DFT results

Ti3Rh2Pt (Cmmm); r2SCAN; elastic constant (C44) 71.2 GPa; elastic constant (C55) 74.7 GPa; elastic constant (C66) 109 GPa
BaMgP2O7 (P2_1/c); r2SCAN; volume 13.6 Å³/atom; vs experiment: volume = 13.47 Å³/atom (diffraction)
Rb3Sc2NpTe6 (C2/m); HSE06; calculated band gap 1.62 eV
CaAc2TlN (P4/mmm); r²SCAN+rVV10; states at the Fermi level per eV per atom of its element (Ca 3d) 0.066; states at the Fermi level per eV per atom of its element (Ac 6d) 0.25; states at the Fermi level per eV per atom of its element (Ac 5f) 0.026; states at the Fermi level per eV per atom of its element (Tl 6s) 0.005; states at the Fermi level per eV per atom of its element (Tl 6p) 0.26; states at the Fermi level per eV per atom of its element (N 2p) 0.007
PuSn2 (I4_1/amd); r2SCAN; states at the Fermi level per eV per atom of its element (Pu 6d) 0.31; states at the Fermi level per eV per atom of its element (Pu 5f) 1.93; states at the Fermi level per eV per atom of its element (Sn 5s) 0.036; states at the Fermi level per eV per atom of its element (Sn 5p) 0.24
Yb2OsB6 (Pbam); r2SCAN; resistivity times mean free path along worst axis 163 ×10⁻¹⁶ Ω m²
Ba2TiMnO6 (Fm-3m), on the lattice of Ba2ZrMnO6; r2SCAN; lowest optical phonon at the zone centre (negative if imaginary) -296.5 cm⁻¹
amorphous B37Ta5W58; r2SCAN (remark: a learned potential made the glass); density 15.8 g/cm³